| compound | space group | system | theory | remark | result | measured |
|---|---|---|---|---|---|---|
| Si2(CN2)N2 | Aea2 | interstitial Cu | r2SCAN with HSE06 band edges | further charges may be stable | trap level E<sub>t</sub> − E<sub>v</sub> (2+/1+) 0.50 eV; trap depth E<sub>c</sub> − E<sub>t</sub> (2+/1+) 5.27 eV; trap level E<sub>t</sub> − E<sub>v</sub> (1+/1−) 3.62 eV; trap depth E<sub>c</sub> − E<sub>t</sub> (1+/1−) 2.15 eV; trap level E<sub>t</sub> − E<sub>v</sub> (1−/3−) 5.00 eV; trap depth E<sub>c</sub> − E<sub>t</sub> (1−/3−) 0.77 eV | - |
| NdRhSi3 | I4mm | - | r2SCAN meta-GGA | - | resistivity ρ at 300 K 30.0 uOhm cm | - |
| CaMg3GeN4 | Cm | - | r2SCAN meta-GGA | - | B/G 1.72; speed of sound (longitudinal) 7.79 km/s; transverse sound velocity 4.46 km/s; Debye velocity 4.95 km/s; Debye temperature T<sub>D</sub> 631 K; κ<sub>ph</sub>,min 1.7 W m⁻¹ K⁻¹ | - |
| α-lithium aluminum hexahydride | - | - | r2SCAN meta-GGA | - | net spin moment 0.00 Bohr magnetons per atom | - |
| orthorhombic Nb<sub>2</sub>Au<sub>3</sub> | Immm | - | vdW-DF2 | - | volume 19.4 A^3/atom | - |
| orthorhombic NdCoAl<sub>4</sub> | Pmma | - | r2SCAN meta-GGA | - | mean formation energy of a set of vacancies 1.32 eV | - |
| MgYPd4 | F-43m | - | r2SCAN meta-GGA | without LO-TO splitting | highest Γ-point phonon frequency 289 cm^-1 | - |
| orthorhombic VFeAs2 | Pmn21 | - | r2SCAN meta-GGA | - | net spin moment 0.76 Bohr magnetons per atom | - |
| CdGaSbSe | R3m | at 300 K | r2SCAN+rVV10 | - | frequency below which phonons contribute 50% of κ<sub>L</sub> in 100 nm grains 52 cm^-1; frequency below which phonons contribute 90% of κ<sub>L</sub> in 100 nm grains 100 cm^-1 | - |
| InGaZnO4 | P2/m | In vacancy, an ordered alloy | r2SCAN meta-GGA | - | metastable trap level E<sub>t</sub> − E<sub>v</sub> (1−/2−) 0.43 eV | - |
| orthorhombic Ca<sub>3</sub>Y<sub>3</sub>Ge<sub>4</sub> | Amm2 | - | r2SCAN meta-GGA | - | L* (CIELAB colour) 72; CIE 1976 a* coordinate -1; CIE b* -1; CIELAB chroma C* 2 | - |
| monoclinic Cu<sub>2</sub>Ga<sub>2</sub>TeS<sub>3</sub> | C2 | - | r2SCAN meta-GGA | - | nearest-neighbour Cu–S distance 2.30 Å; nearest-neighbour Ga–S distance 2.31 Å; nearest-neighbour Cu–Te distance 2.56 Å | - |
| anorpiment (arsenic(III) sulfide) | - | - | r2SCAN meta-GGA | - | ε<sub>∞</sub> (r2SCAN) 6.10 | As2S3 (P21/c): electronic permittivity = 7.5 |
| tetragonal MgCu<sub>15</sub>Zn<sub>4</sub> | P4/mmm | - | r2SCAN meta-GGA | - | ρ × λ (worst axis) 8.14 ×10⁻¹⁶ Ω m² | - |
| orthorhombic CoAu<sub>2</sub>CuSn<sub>2</sub> | Immm | uniaxial [100] strain of +1.5%, laterally clamped | PET-OMat-S (machine-learned potential) | not the ground state | lowest zone-center optical phonon frequency (negative if imaginary) 51.26 cm^-1 | - |
| monoclinic Cu<sub>2</sub>Fe<sub>2</sub>Ge<sub>4</sub>O<sub>13</sub> | P2<sub>1</sub>/m | - | r2SCAN+U | - | volume 12.0 A^3/atom | volume = 11.82 Å³/atom (130 K, diffraction) |
| tetragonal CaNiIrGe<sub>2</sub> | I-4m2 | - | r2SCAN meta-GGA | - | reflectance (λ = 450 nm) 39 %; reflectance (λ = 550 nm) 40 %; reflectance (λ = 633 nm) 51 %; reflectance (λ = 650 nm) 52 % | - |
| hexagonal Mo<sub>4</sub>ZnGeC<sub>2</sub> | P-6m2 | - | r2SCAN meta-GGA | - | real dielectric function ε<sub>1</sub>(633 nm) 1.4; imaginary permittivity ε″ at 633 nm 22 | - |
| monoclinic SrCa<sub>5</sub>O<sub>6</sub> | C2/m | - | DFT (PBEsol) | - | directional harmonic mean hole mass ⟨1/m<sub>h</sub>*⟩⁻¹ 0.824 m0; G<sub>VRH</sub> 74.78 GPa; Hill-averaged Young's modulus 183.1 GPa; VRH Poisson's ratio 0.224; longitudinal wave velocity of the polycrystalline aggregate 7.469 km/s | - |
| GaN covered by a-Nd<sub>0.5</sub>Zr<sub>0.5</sub>O<sub>1.5</sub>N<sub>0.17</sub> | - | - | dielectric-dependent PBE0 | a learned potential made the glass; 4f levels left out | calculated band-gap energy of the gate insulator 4.853 eV | - |
| film of CoGa<sub>3</sub>(100) on cubic CdSe(110), fit 2 | - | - | r2SCAN+rVV10 | - | shortest interatomic distance across the interface 2.34 Å; interface dipole potential -0.648 eV | - |
| rhombohedral Mg<sub>2</sub>Ni<sub>3</sub>In<sub>2</sub> | R-3m | - | r2SCAN meta-GGA | - | EFG tensor eigenvalue V<sub>zz</sub> for Mg 1.27 ×10²¹ V/m²; η of the EFG at Mg 0.00; magnitude of the Mg quadrupole coupling constant 6.09 MHz; highest Mg NQR frequency 1.83 MHz; EFG tensor eigenvalue V<sub>zz</sub> for In -10.1 ×10²¹ V/m²; η of the EFG at In 0.00 | - |
| Nb2N3 | P-4m2 | - | r2SCAN meta-GGA | - | bulk modulus 330 GPa | Nb2N3 (Pnma): bulk modulus = 300 GPa (compression in a diamond anvil cell) |
| tetragonal Ti<sub>9</sub>GaAl<sub>2</sub> | P4/mmm | - | r2SCAN meta-GGA | - | bare intraband plasma frequency ħω_p 2.73 eV; lowest principal unscreened plasma frequency 2.57 eV; lowest-energy plasmon 16.47 eV; LSPR quality factor −ε′/ε″ (λ = 633 nm) 0.02; solar absorptance of an opaque sample 39 %; T<sub>vis</sub> of a 10 nm film 20 % | - |